DFT results

F6NiSn in R-3 was studied in r2SCAN+U, where its mean linear thermal expansion at 300 K equals 23.0 ppm/K, its mean Gruneisen parameter at 300 K equals 0.62, its thermal pressure at 300 K equals 1.6 MPa/K, its zero point swelling equals 1.31 % of volume, its volume at 300 K equals 13.28 Å³/atom and its density at 300 K equals 4.55 g/cm³. Measurements on F6NiSn (R-3) find a volume of 13.18 Å³/atom (diffraction).

Within r2SCAN+rVV10, Cd2SeTe in P-4m2 is found to have a mean linear thermal expansion at 300 K of 3.9 ppm/K, a mean linear thermal expansion from 300 to 1000 K of 4.2 ppm/K, a fully quasi harmonic thermal expansion at 300 K of 4.1 ppm/K, a mean Gruneisen parameter at 300 K of 0.43, a thermal pressure at 300 K of 0.56 MPa/K and a zero point swelling of 0.28 % of volume.

Within r²SCAN, hexagonal zirconium(II) oxide is found to have a mean linear thermal expansion at 300 K of 6.4 ppm/K, a mean linear thermal expansion from 300 to 1000 K of 7.6 ppm/K, a fully quasi harmonic thermal expansion at 300 K of 6.6 ppm/K, a mean Gruneisen parameter at 300 K of 1.53, a thermal pressure at 300 K of 3.9 MPa/K and a zero point swelling of 0.61 % of volume.

Within r²SCAN, La2SnO2S3 in Pnma is found to have a mean linear thermal expansion at 300 K of 13.1 ppm/K, a fully quasi harmonic thermal expansion at 300 K of 14.7 ppm/K, a mean Gruneisen parameter at 300 K of 1.50, a thermal pressure at 300 K of 2.6 MPa/K, a zero point swelling of 0.53 % of volume and a volume at 300 K of 21.06 Å³/atom.

Within r²SCAN, Pd4S (tetrapalladium sulfide) in P-421c is found to have a mean linear thermal expansion at 300 K of 15.7 ppm/K, a fully quasi harmonic thermal expansion at 300 K of 18.0 ppm/K, an electrons part of thermal expansion of 0.1 ppm/K, a mean Gruneisen parameter at 300 K of 2.67, a thermal pressure at 300 K of 7.1 MPa/K and a zero point swelling of 0.48 % of volume.

Within r2SCAN+U, kagome-staircase nickel orthovanadate is found to have a mean linear thermal expansion at 300 K of 7.1 ppm/K, a mean linear thermal expansion from 300 to 1000 K of 8.5 ppm/K, a fully quasi harmonic thermal expansion at 300 K of 7.2 ppm/K, a mean Gruneisen parameter at 300 K of 1.03, a thermal pressure at 300 K of 2.9 MPa/K and a zero point swelling of 0.74 % of volume. When it is measured, the linear thermal expansion coefficient is 8 10⁻⁶/K (295 K).

Within r²SCAN, O6ScY3 in R-3 is found to have a mean linear thermal expansion at 300 K of 6.5 ppm/K, a mean linear thermal expansion from 300 to 1000 K of 7.7 ppm/K, a fully quasi harmonic thermal expansion at 300 K of 6.6 ppm/K, a mean Gruneisen parameter at 300 K of 1.27, a thermal pressure at 300 K of 3.0 MPa/K and a zero point swelling of 0.64 % of volume.

LaFeSi in P4/nmm was studied in r²SCAN, where its mean linear thermal expansion at 300 K equals 10.8 ppm/K, its mean linear thermal expansion from 300 to 1000 K equals 11.5 ppm/K, its fully quasi harmonic thermal expansion at 300 K equals 11.4 ppm/K, its electrons part of thermal expansion equals 0.1 ppm/K, its mean Gruneisen parameter at 300 K equals 1.02 and its thermal pressure at 300 K equals 1.9 MPa/K.

CsCl-type ruthenium monoaluminide was studied in r²SCAN, where its mean linear thermal expansion at 300 K equals 7.9 ppm/K, its mean linear thermal expansion from 300 to 1000 K equals 8.7 ppm/K, its fully quasi harmonic thermal expansion at 300 K equals 8.2 ppm/K, its electrons part of thermal expansion equals 0.1 ppm/K, its mean Gruneisen parameter at 300 K equals 1.81 and its thermal pressure at 300 K equals 5.1 MPa/K.

Within r²SCAN, B20 iron monogermanide is found to have a mean linear thermal expansion at 300 K of 18.6 ppm/K, a fully quasi harmonic thermal expansion at 300 K of 20.0 ppm/K, an electrons part of thermal expansion of 0.1 ppm/K, a mean Gruneisen parameter at 300 K of 1.95, a thermal pressure at 300 K of 5.8 MPa/K and a zero point swelling of 0.74 % of volume.

Within r²SCAN, S3SeZn4 in P-43m is found to have a mean linear thermal expansion at 300 K of 7.5 ppm/K, a mean linear thermal expansion from 300 to 1000 K of 8.3 ppm/K, a fully quasi harmonic thermal expansion at 300 K of 7.8 ppm/K, a mean Gruneisen parameter at 300 K of 0.89, a thermal pressure at 300 K of 1.7 MPa/K and a zero point swelling of 0.50 % of volume.